Computed values

When scandium(III) telluride (Sc2Te3) (#167) is calculated with r²SCAN+rVV10, the volume is 30.1 Å³ per atom. When Sc2Te3 (Fddd) is measured, the volume is 29.41 Å³/atom (298 K, diffraction).
When intermetallic Ni4InSn6 (#121) is calculated with r2SCAN, the plasma frequency is 4.37 eV, the rms Fermi velocity is 5.20 ×10⁵ m/s, the resistivity times mean free path is 14.6 ×10⁻¹⁶ Ω m², the lowest plasma frequency is 4.29 eV, the highest plasma frequency is 4.53 eV and the resistivity times mean free path along best axis is 13.9 ×10⁻¹⁶ Ω m².